PET-OMAD-S (machine-learned potential) run on GaAl4P5 (I-4m2) finished: lowest zone-centre optic mode frequency (negative when imaginary) = 83.89 cm^-1, linear CTE α_avg (300 K) = 2.493 10⁻⁶/K, mode-averaged Grüneisen parameter at room temperature = 0.359, constant-pressure heat capacity (Cp) at room temperature = 209.8 J/(mol K), S at 298.15 K = 234.4 J/(mol K)
PET-OMAD-S (machine-learned potential) run on MgCdSn2P4 (I-4) finished: lowest zone-centre optic mode frequency (negative when imaginary) = 70.10 cm^-1, linear CTE α_avg (300 K) = 4.900 10⁻⁶/K, mode-averaged Grüneisen parameter at room temperature = 0.589, constant-pressure heat capacity (Cp) at room temperature = 179.84 J/(mol K), S at 298.15 K = 244.00 J/(mol K)
GGA-PBEsol run on CuInSe2 (copper indium diselenide) (R3m) finished: lowest zone-centre optic mode frequency (negative when imaginary) = 32.75 cm^-1, linear CTE α_avg (300 K) = 7.708 10⁻⁶/K, mode-averaged Grüneisen parameter at room temperature = 0.828, constant-pressure heat capacity (Cp) at room temperature = 96.68 J/(mol K), S at 298.15 K = 160.76 J/(mol K); vs experiment: CuInSe2 (I-42d): linear thermal expansion coefficient = 6.6 10⁻⁶/K, standard entropy = 158.2 J/(mol K) (298.15 K, adiabatic calorimetry)
GGA-PBEsol run on NbW (Cmme) finished: lowest zone-centre optic mode frequency (negative when imaginary) = 99.28 cm^-1, linear CTE α_avg (300 K) = 5.372 10⁻⁶/K, mode-averaged Grüneisen parameter at room temperature = 1.649, constant-pressure heat capacity (Cp) at room temperature = 48.24 J/(mol K), S at 298.15 K = 63.64 J/(mol K)
r²SCAN run on MgTaNi2 (Fm-3m) finished: lowest zone-centre optic mode frequency (negative when imaginary) = 121.3 cm^-1, linear CTE α_avg (300 K) = 9.977 10⁻⁶/K, mode-averaged Grüneisen parameter at room temperature = 1.779, constant-pressure heat capacity (Cp) at room temperature = 96.40 J/(mol K), S at 298.15 K = 132.44 J/(mol K)
GGA-PBEsol run on RuPdP (F-43m) finished: lowest zone-centre optic mode frequency (negative when imaginary) = 243.0 cm^-1, linear CTE α_avg (300 K) = 7.529 10⁻⁶/K, mode-averaged Grüneisen parameter at room temperature = 2.010, constant-pressure heat capacity (Cp) at room temperature = 68.76 J/(mol K), S at 298.15 K = 79.86 J/(mol K)
GGA-PBEsol run on CoNi2Al3 (P4/mmm) finished: lowest zone-centre optic mode frequency (negative when imaginary) = 150.6 cm^-1, linear CTE α_avg (300 K) = 10.89 10⁻⁶/K, mode-averaged Grüneisen parameter at room temperature = 1.827, constant-pressure heat capacity (Cp) at room temperature = 136.26 J/(mol K), S at 298.15 K = 145.32 J/(mol K)
PET-OMAD-S (machine-learned potential) run on Lu2Se3 (lutetium(III) selenide) (C2/m) finished: lowest zone-centre optic mode frequency (negative when imaginary) = 44.77 cm^-1, linear CTE α_avg (300 K) = 18.24 10⁻⁶/K, mode-averaged Grüneisen parameter at room temperature = 1.278, constant-pressure heat capacity (Cp) at room temperature = 123.85 J/(mol K), S at 298.15 K = 219.00 J/(mol K)
PET-OMAD-S (machine-learned potential) run on Be5Sc (P6/mmm) finished: lowest zone-centre optic mode frequency (negative when imaginary) = 270.2 cm^-1, linear CTE α_avg (300 K) = 9.474 10⁻⁶/K, linear thermal expansion coefficient perpendicular to the c axis at room temperature = 8.975 10⁻⁶/K, c-axis coefficient of thermal expansion (CTE) at room temperature = 10.47 10⁻⁶/K, mode-averaged Grüneisen parameter at room temperature = 1.028, constant-pressure heat capacity (Cp) at room temperature = 104.82 J/(mol K)
GGA-PBEsol run on Li2AgSn (F-43m) finished: lowest zone-centre optic mode frequency (negative when imaginary) = 127.4 cm^-1, linear CTE α_avg (300 K) = 21.78 10⁻⁶/K, mode-averaged Grüneisen parameter at room temperature = 1.591, constant-pressure heat capacity (Cp) at room temperature = 94.60 J/(mol K), S at 298.15 K = 130.88 J/(mol K)
r²SCAN run on HfZr3CN3 (Pm-3m) finished: lowest zone-centre optic mode frequency (negative when imaginary) = 164.9 cm^-1, linear CTE α_avg (300 K) = 6.180 10⁻⁶/K, mode-averaged Grüneisen parameter at room temperature = 1.815, constant-pressure heat capacity (Cp) at room temperature = 158.88 J/(mol K), S at 298.15 K = 153.04 J/(mol K)
GGA-PBEsol run on GaAl2N2P (P21) finished: lowest zone-centre optic mode frequency (negative when imaginary) = 133.9 cm^-1, ⟨ε_∞⟩ = 7.154, linear CTE α_avg (300 K) = 3.624 10⁻⁶/K, mode-averaged Grüneisen parameter at room temperature = 0.705, constant-pressure heat capacity (Cp) at room temperature = 109.74 J/(mol K), S at 298.15 K = 96.78 J/(mol K)